First-principles data

crystal; symmetry; case; method; remark; result; measured
MgTiCoPt; F-43m; -; r²SCAN + SOC; -; orbital moments (spins along a, Pt) 0.007 μB; -
α-molybdenum ditelluride; -; [11-20] axis strained by +2%, remaining dimensions unchanged; HSE; -; theoretical smallest direct gap 1.322 eV; unstrained MoTe2 (P63/mmc): smallest direct gap 1.03 eV (room-temperature photoluminescence)
CCoDy(001); P4₂/mmc, tetragonal; outermost layer a half-occupied layer of Dy, subsurface CoC; r²SCAN; -; surface energy 2.18 J/m2; -
CaNi₅Si₂(121); Immm, orthorhombic; spin-unpolarized; r²SCAN; -; work function 4.23 eV; -
full-Heusler Cu₂InMn; -; -; GGA-PBEsol; -; formation energy 0.12 eV/atom; -
CrMo₃Ru₂; R-3m, rhombohedral; -; r²SCAN; -; volume 14.6 Å³/atom; -
GaY₂Zn; Amm2, orthorhombic; -; PET-MAD-S 1.6 (machine-learned potential); -; volume 23.9 Å³/atom; -
BiBrCa₄Te₂; I4/mmm, tetragonal; -; PET-OMat-S+D3(BJ) (machine-learned potential); -; volume 31.0 Å³/atom; -
LiAgCuMg4In2AlS10; C2; -; r²SCAN; -; formation energy -1.19 eV/atom; -
In₂MnO₆Sn; R-3, rhombohedral; neutral interstitial F atom, vs. pure elements, 30 atoms/cell; r²SCAN; "not the ground state; doubtful: the cells may differ in a second way, such as a distortion that only some of them made, so their differences needn't come from the stated change"; formation energy -3.17 eV; -
ordered Mg₁.₅Zn₁.₅As₂; I2₁3, cubic; temperature: 300; Boltzmann equation in PET-MAD, on a structure that the potential relaxed and DFT didn't; -; "mean lattice thermal conductivity at 300 K by the Boltzmann equation in a learned potential 2.00 W/(m K); lattice thermal conductivity in its best direction at 300 K by the Boltzmann equation in a learned potential 2.00 W/(m K); lattice thermal conductivity in its worst direction at 300 K by the Boltzmann equation in a learned potential 2.00 W/(m K); ratio of the best direction's lattice thermal conductivity to the worst's at 300 K by the Boltzmann equation in a learned potential 1.00; mean lattice thermal conductivity with one isotope of each element at 300 K by the Boltzmann equation in a learned potential 2.01 W/(m K); mean width of the phonons, as a share of their frequency, at 300 K by the Boltzmann equation in a learned potential 2.67 %"; -
pyrochlore Lu₂O₇V₂; -; at a pressure of 6 GPa; GGA-PBEsol; without LO-TO splitting; highest zone-center phonon frequency 682 cm-1; -
O₁₀Ru₃Sr₂; P-1, triclinic; -; r²SCAN; -; "nearest neighbours (Ru–O) 1.77 Å; nearest neighbours (Sr–O) 2.50 Å"; -
Cu₄P₂SbSr; P4/mmm, tetragonal; -; r²SCAN; -; bulk modulus 73 GPa; -
Bi₂OS₂; P4/nmm, tetragonal; S on the Bi site, Wyckoff 2c, x = 0.25, y = 0.25, z = 0.63, in the chemical potential limit that most favors the defect; r²SCAN+rVV10 with HSE06 band edges; -; "formation energy with Fermi level at valence band top (charge +1) 1.37 eV; formation energy with Fermi level at valence band top (charge 0) 1.81 eV; formation energy with Fermi level at valence band top (charge -1) 2.58 eV"; -
Ca7Ag2Au2; Imm2; -; r²SCAN; -; "interband ε2 (3 eV) 2.8; interband ε2 (5 eV) 3.4"; -
LiTlCdBr4; P21/m; -; r²SCAN+rVV10; -; volume 29.0 Å³/atom; -
LaNaOS; P4/nmm, tetragonal; -; GGA-PBEsol; -; mean electron effective mass 0.47 m_e; -
MgGeN2; R-3m; -1.5% biaxial strain in the (10-10) plane; N12; -; volume 9.0 Å³/atom; -
Ca2Bi; I4/mmm; holes; r²SCAN + SOC; The undoped crystal's own electrons and holes change the coefficient by 10 μV/K or more up to 10¹⁹ per cm³ at 300 K, up to 10²⁰ at 600 K and up to 10²¹ at 900 K, and the second set's often at heavier doping and lower temperature too. Those values, of which some even have their sign reversed, hang on the gap, and on giving electrons and holes the same relaxation time. r2SCAN usually makes a gap too narrow. HSE06 gives these bands a gap of 0.44 eV; "highest power factor over relaxation time (300 K) 12 ×10¹⁰ W/(m K² s); highest power factor over relaxation time (600 K) 13 ×10¹⁰ W/(m K² s); highest power factor over relaxation time (900 K) 7.6 ×10¹⁰ W/(m K² s)"; -
BaF₆PdRb; Imma, orthorhombic; -; HSE; -; sizes of the largest moments within atomic spheres (Pd) 0.61 μB; -
La3Ga2Sn2; Immm; -; r²SCAN; -; "states at the Fermi level per eV per atom of its element (La 5d) 0.74; states at the Fermi level per eV per atom of its element (La 4f) 0.063; states at the Fermi level per eV per atom of its element (Ga 4s) 0.023; states at the Fermi level per eV per atom of its element (Ga 4p) 0.25; states at the Fermi level per eV per atom of its element (Sn 5s) 0.013; states at the Fermi level per eV per atom of its element (Sn 5p) 0.12"; -
MoPt₄; I4/m, tetragonal; (001) biaxial strain, ε∥ = +1%, ε⊥ = 0; mBEEF; -; theoretical band gap 0.00 eV; -
N₂SrTi; P4/nmm, tetragonal; -; r²SCAN; -; "rms displacement along one axis at 298 K (Sr) 0.082 Å; rms displacement along one axis at 298 K (Ti) 0.059 Å; rms displacement along one axis at 298 K (N) 0.083 Å"; -
O-terminated diamond (100)–Ta₅B₆ interface; -; -; r²SCAN with HSE06 band edges; this method failed its lab check; "electron barrier 4.01 eV; hole barrier 1.29 eV"; -
Na₄Se₄Sn; P-42₁c, tetragonal; -; r²SCAN and r²SCAN+rVV10; -; highest polar longitudinal frequency 253 cm-1; -
Ag₆SnZn₅; P2/m, monoclinic; -; r²SCAN; -; "permittivity at 633 nm (ε1) -20; permittivity at 633 nm (ε2) 16"; -
Mn7Fe9; Pm-3m; Cr substituting for Fe (next to 8 Fe), 1 in 18; r²SCAN; doubtful: it includes the strain energy of another functional's geometry; substitution energy -0.04 eV; -
beta-boron oxide; Cmc2₁, orthorhombic; holes in the valence band; r²SCAN + SOC; -; "Seebeck coefficient at 300 K (doping 1e+18 per cm³) 751 μV/K; Seebeck coefficient at 300 K (doping 1e+19 per cm³) 553 μV/K; Seebeck coefficient at 300 K (doping 1e+20 per cm³) 356 μV/K; Seebeck coefficient at 300 K (doping 1e+21 per cm³) 172 μV/K"; -
MgO₆RuSb; P4₂nm, tetragonal; -; r²SCAN; -; distance to the next valence band of its spin 0.02 eV; -
SrAg; Cmcm; -; r²SCAN; -; "interband ε2 (0.5 eV) 24; interband ε2 (0.75 eV) 46; interband ε2 (1 eV) 23; interband ε2 (1.25 eV) 17; interband ε2 (1.5 eV) 12; interband ε2 (2 eV) 9.3"; -
Mn₄Nb₅Pd; C2/m, monoclinic; double counting: fixed, bands: r2scan, kelvin: 600; r²SCAN+DMFT at 600 K with a fixed double counting, paramagnetic; -; "paramagnet's gap by DMFT 0.0 eV; mass enhancement by DMFT 1.50; electronic heat capacity coefficient γ by DMFT, per formula unit 45.6 mJ/(mol K²); paramagnet's largest lasting local moment along one axis by DMFT 1.00 μB; largest instantaneous local moment along one axis by DMFT 2.24 μB"; -